Computed values

* α-CaF2, -2% uniaxial strain parallel to [110]: SevenNet-l3i5 (machine-learned potential) average volume per atom 13.9 Å³ per atom [measured: unstrained CaF2 (Fm-3m): volume = 13.50 Å³/atom (100 K, diffraction)]
* film of CuAl (001) [C2/m] on NbGa3 (001) [I4/mmm]: r²SCAN+rVV10 separation work 2.48 J/m^2, shortest interatomic distance across the interface 2.32 Å, Φ(CuAl) − Φ(NbGa3) 0.05 eV
* Pb4Fe3O8Cl (space group P4/mmm): hybrid DFT (HSE06) largest sphere-integrated Fe moment magnitude 3.94 Bohr magnetons, largest sphere-integrated O moment magnitude 0.13 Bohr magnetons [measured: ordered moment = 3.94 μB (for Fe, 10 K, neutron powder diffraction)]
* Al2Ni3Ge (space group #164): DFT (r2SCAN) net magnetic moment μ 0.00 μ_B/atom
* RuHf6Sb2 (space group #189): DFT (r2SCAN) Hf 5d electron count per atom (filled states) 3.1, centre of gravity of the occupied Hf 5d states with respect to the Fermi energy -2.01 eV, Ru 4d electron count per atom (filled states) 7.3, centre of gravity of the occupied Ru 4d states with respect to the Fermi energy -2.73 eV, Sb 5s electron count per atom (filled states) 1.4, centre of gravity of the occupied Sb 5s states with respect to the Fermi energy -10.55 eV
* PdNiP (space group #189): DFT (r2SCAN) (remark: the crystal is unstable) reaction energy for release of solid Ni 0.40 eV per Ni atom
* HfNpSr2O6 (space group #12): r²SCAN+U O 2p electron count per atom (filled states) 5.0, oxygen 2p band centre (filled states only, valence band top at zero) -3.19 eV
* takedaite (Ca3B2O6), Si incorporated on the B sublattice (Si_B): r²SCAN with HSE06 band edges spectral width of the emission at room temperature (h⁺ capture, initial q = 0) 0.86 eV